Computed values

Formula & Symmetry & System & Method & Remark & Result & expt. \\
\hline
cesium cobalt trichloride (CsCoCl$_{3}$) & P6$_{3}$/mmc, #194 & (0001) plane strained biaxially by +2.25%, remaining dimensions unchanged & DFT (PBEsol) & - & density of electronic states g(E) within roughly 0.2 eV on either side of the Fermi level 0.882 states/eV per atom; degree of spin polarisation around E$_{F}$ -98.65 %; largest single-site spin moment (m$_{max}$) 2.437 μ_B; energy relative to the unstrained structure 2.605 meV per atom; mean in-plane stress (negative in compression) 0.813 GPa & unstrained CsCoCl3 (P63/mmc): ordered moment = 3.11 μB (single crystal, for Co, neutron diffraction) \\
rhenium ditelluride (ReTe$_{2}$) & P6$_{3}$/mmc, #194 & - & r²SCAN+rVV10 & - & density of electronic states g(E) within roughly 0.2 eV on either side of the Fermi level 0.710 states/eV per atom & - \\
Ba$_{3}$Hf$_{2}$Se$_{7}$ & I4/mmm, #139 & - & hybrid DFT (HSE06) & - & computed minimum direct energy gap 1.34 eV; computed E$_{gap}$ with SO coupling 0.95 eV; computed minimum direct band gap with spin-orbit coupling 1.14 eV & - \\
CaFeO$_{2}$Cl & C2/m, #12 & - & r²SCAN+U and HSE06 & - & frequency of the most intense IR-active phonon 393 cm⁻¹; intensity of the strongest infrared line 903 km/mol; sum of IR intensities 3018 km/mol; frequency of the highest polar LO mode 671 cm⁻¹ & - \\
SbBO$_{3}$ & Cc, #9 & - & DFT (r2SCAN) & - & refractive index for light polarized along z 1.799; refractive index n$_{a}$ (E ∥ a) 1.930; refractive index n$_{b}$ (E ∥ b) 1.947 & - \\
ordered Sr$_{0.5}$Ca$_{0.5}$Te$_{0.5}$Se$_{0.5}$ & R3m, #160 & Te-site N (NTe) & r²SCAN+rVV10 with HSE06 band edges & further charges may be stable & ZPL energy for electron capture by the 0 charge state 1.75 eV; relaxation energy for electron capture in charge state 0 0.68 eV; average phonon energy for electron capture in charge state 0 20 meV; lower bound to the Huang-Rhys S factor for electron capture at a centre in charge state 0 34.7; classical electron capture barrier ΔE$_{b}$ (initial charge 0) 0.42 eV; photoluminescence peak energy for radiative recombination of a conduction-band electron with the defect in charge state 0 1.07 eV & - \\
BaGa2As2 & P2/m & temperature: 600, doping: 19 & r²SCAN with spin-orbit coupling & - & electron conductivity effective mass at 600 K and a carrier concentration of 10¹⁹ cm⁻³ 0.29 m0; n-type PF_max (600 K, τ = 10 fs) 23.0 μW/(cm K²); best-axis power factor S²σ at optimal electron doping at 600 K for a relaxation time of 10 fs 53.4 μW/(cm K²); hole inertial (conductivity) effective mass at 600 K for p = 10¹⁹ cm⁻³ 0.29 m0; (S²σ)_max for hole doping (CRTA, τ = 10 fs, T = 600 K) 6.7 μW/(cm K²); maximum p-type power factor along the best axis at 600 K (τ = 10 fs) 11.1 μW/(cm K²) & - \\
TiV$_{2}$B$_{4}$ & Immm, #71 & - & DFT (r2SCAN) & - & V$_{zz}$(Ti) 1.03 ×10²¹ V/m²; quadrupole asymmetry parameter for titanium 0.56; abs(C$_{Q}$) for Ti 6.15 MHz; highest-frequency Ti NQR line 1.28 MHz; V$_{zz}$(V) 1.97 ×10²¹ V/m²; quadrupole asymmetry parameter for vanadium 0.94 & - \\
FeV5O12 & P1 & - & r²SCAN+U & - & G-modulus 33.2 GPa; modulus of elasticity 85.6 GPa; Poisson ratio 0.29; mass per unit volume 3.43 g/cm3; inverse volume compressibility 67.8 GPa; universal elastic anisotropy index 0.45 & - \\
Hf$_{6}$ON & R$\bar{3}$, #148 & - & DFT (r2SCAN) & metallic, and in good metals electrons carry most of the heat & bulk/shear modulus ratio 1.79; longitudinal speed of sound 4.58 km/s; transverse elastic wave velocity v$_{t}$ 2.59 km/s; mean sound speed 2.88 km/s; θ$_{Debye}$ 332 K; minimum lattice thermal conductivity κ$_{min}$ 0.81 W/(m K) & - \\
CuNi$_{2}$S$_{3}$ & Fdd2, #43 & - & DFT (r2SCAN) & - & V$_{zz}$(Cu) 1.34 ×10²¹ V/m²; quadrupole asymmetry parameter for copper 0.23; abs(C$_{Q}$) for Cu 7.15 MHz; highest-frequency Cu NQR line 3.61 MHz & - \\
silver sulfide (Ag$_{2}$S) & P2$_{1}$2$_{1}$2$_{1}$, #19 & - & HISS & - & computed band-gap energy 0.39 eV & Ag2S (P21/c): band gap = 0.9 eV (300 K) \\
K$_{4}$Pd(PO$_{4}$)$_{2}$ & C2/m, #12 & - & DFT (r2SCAN) & - & E above hull 6 meV per atom; cohesive energy per atom 4.66 eV per atom; mass per unit volume 2.99 g/cm3 & - \\
Cu$_{24}$Al$_{7}$Sn(111) surface & Pm$\bar{3}$m, #221 & - & DFT (r2SCAN) & - & surface formation energy 1.39 J/m² & - \\
C$_{5}$H$_{9}$Cl$_{2}$N$_{3}$ & P2$_{1}$/c, #14 & - & hybrid DFT (HSE06) & - & computed minimum direct energy gap 4.15 eV; computed E$_{gap}$ with SO coupling 4.15 eV & - \\
Ca11Pd4Ag9 & Cmmm & - & DFT (r2SCAN) & - & Fermi-level DOS projected onto Ca 3d orbitals (per eV per Ca atom) 0.37; Fermi-level DOS projected onto Pd 4d orbitals (per eV per Pd atom) 0.072; Fermi-level DOS projected onto Ag 4d orbitals (per eV per Ag atom) 0.026 & - \\